AgHf2TeO8 (Cmmm) was studied in r2SCAN, where its average Bader volume of Ag equals 14.5 Å3, its average Bader volume of Hf equals 10.3 Å3, its average Bader volume of Te equals 8.2 Å3 and its average Bader volume of O equals 13.1 Å3.
Within PET-OMAD-S (machine-learned potential), Nb1 Ru5 Si4 (P4/mmm, tetragonal) is found to have a lowest ω_opt(Γ) (< 0 if imaginary) of 53.04 cm-1.
Within r²SCAN with HSE06 band edges, a Ce substitutional on Zn in As4 Si1 Sn1 Zn2 (I4̄, tetragonal) (2c site (0, 0.5, 0.25)) (remark: further charges may be stable) is found to have a number of unpaired electrons (q = +1) of 1 and a number of unpaired electrons (q = -1) of 1.
Mg1 Sc2 Th1 (Fm3̄m, cubic) was studied in r2SCAN, where its mean surface energy of the equilibrium morphology equals 1.10 J m⁻², its flatness of the Wulff construction equals 1, its elongation of the Wulff polyhedron equals 1, its equilibrium crystal shape (ECS) sphericity Ψ equals 0.98 and its formation energy at a particle size of 5 nm equals 0.376 eV/atom.
Within PET-OMAD-S (machine-learned potential), Ag1 Cu2 Sr2 (Immm, orthorhombic) is found to have an enthalpy of formation of -0.07 eV/atom.
Within PET-OMat-S (machine-learned potential), spinel MnV₂O₄ (remark: not the ground state) is found to have a volume per atom of 11.7 A^3/atom. In experiments on it, the volume is 11.04 Å³/atom (diffraction).
Within r²SCAN with spin–orbit coupling, positive charge carriers (holes) in Mg1 Mo1 N2 (P6₃/mmc, hexagonal) (remark: The undoped crystal's own electrons and holes change the coefficient by 10 μV/K or more up to 10¹⁸ per cm³ at 900 K, and the second set's often at heavier doping and lower temperature too. Those values hang on the gap, and on giving electrons and holes the same relaxation time. r2SCAN usually makes a gap too narrow. HSE06 gives these bands a gap of 1.24 eV) is found to have a (S²σ/τ)_max at T = 300 K of 3.2 ×10¹⁰ W/(m K² s), a (S²σ/τ)_max at T = 600 K of 9.3 ×10¹⁰ W/(m K² s) and a (S²σ/τ)_max at T = 900 K of 16 ×10¹⁰ W/(m K² s).
Within r²SCAN with HSE06 band edges, the Cu self-interstitial in 3R-CuInO₂ (under the most favorable growth conditions for the defect) is found to have an energy of formation for net charge +1 with the electron chemical potential at the VBM of 0.67 eV and an energy of formation for net charge 0 with the electron chemical potential at the VBM of 2.25 eV.
Hf1 Nb1 Ru3 Ta1 (P4mm, tetragonal) was studied in PBEsol, where its lowest ω_opt(Γ) (< 0 if imaginary) equals 71.67 cm-1.
Within HSE06, Ca5In2P6 (Pbam) is found to have a calculated bandgap energy of 1.18 eV.
A vacancy on the P sublattice in Ge2 P2 S6 (Pc, monoclinic) (2a position (0.83, 0.14, 0.23), optimal growth conditions for forming this defect) was studied in r²SCAN+rVV10 with HSE06 band edges (remark: further charges may be stable), where its energy of formation for net charge -3 with the electron chemical potential at the VBM equals 6.49 eV.
M-YTaO4 (C2/c) was studied in r2SCAN, where its valence-band separation Ev1 − Ev2 equals 0.19 eV.